DFT results

formula, symmetry, system, theory, remark, static k value, observed
KMoO5PCl, "P4/nmm, no. 129", -, r2SCAN+U and HSE06, has imaginary modes, 9, -
MnNaAs, "P4/nmm, no. 129", -, r2SCAN and HSE06, -, 12, -
ilmenite NbLiO3, -, "(0001) biaxial strain, ε∥ = +1%, ε⊥ = 0", r²SCAN, -, 24, "unstrained NbLiO3 (R3c): static permittivity 28 (single crystal, along polar axis)"
rock-salt KBr, Fm-3m, -, revPBE+D3, -, 5, static permittivity 4.9
Zn2CdMgBa2Se6, "C2/m, no. 12", under biaxial strain of +1.6% in the (010) plane, r²SCAN, -, 16, -
Al4InPAs4, "R3m, no. 160", "+1.5% [0001] uniaxial strain, lateral dimensions fixed", r²SCAN, -, 11, -
AlGaPAs, "Pmm2, no. 25", under an applied pressure of 3 GPa, GGA-PBEsol, -, 12, -
Na4Br2IClF4, "Amm2, no. 38", -, GGA-PBEsol, -, 6, -
CaAl2Si2O8, P-3, -, GGA-PBEsol, -, 7, "CaAl2Si2O8 (anorthite, P-1): static permittivity 7.05 (60 Hz, 250 mesh powder in liquid, powder in dielectric liquid)"
double perovskite YNaCs2F6, -, -, r²SCAN, -, 8, -
avogadrite (KBF4), -, -, r²SCAN, -, 5, -
LuOI, "P4/nmm, no. 129", -, r2SCAN and r2SCAN+rVV10, -, 13, -
AgLaOS, "P4/nmm, no. 129", -, r²SCAN, -, 26, -
ZnBeGe2N4, "I-4, no. 82", under an applied pressure of 3 GPa, r²SCAN, -, 10, -
CdMg2Te3, "Cc, no. 9", -, r2SCAN and r2SCAN+rVV10, -, 8, -
Al2Ag2TeSe3, "C2, no. 5", -, r2SCAN and r2SCAN+rVV10, -, 9, -
NbLiO2, "P6_3/mmc, no. 194", "-3% [11-20] uniaxial strain, lateral dimensions fixed", r²SCAN, -, 14, -
Ag2BaTe2, "P-3m1, no. 164", -, GGA-PBEsol, doubtful, 15, -
NaTi2BiO6, R3, -, GGA-PBEsol, -, 74, "Na0.5Bi0.5TiO3 (rhombohedral perovskite, R3c): static permittivity 150 (ceramic, 10 K, IR and THz spectroscopy)"
Cs2Mg(SCN)4·2H2O, "C2/c, no. 15", -, r2SCAN and r2SCAN+rVV10, -, 6, -
eskolaite (Cr2O3), -, -, RPBE, -, 15, static permittivity 12
ZnMgTe2, "P-4m2, no. 115", under biaxial strain of -2.25% in the (001) plane, GGA-PBEsol, -, 10, -
diamond cubic Si, Fd-3m, -, r²SCAN, -, 12, static permittivity 11.9 (bulk)
CuAuRb2Se2, "C2/m, no. 12", -, r²SCAN, -, 7, -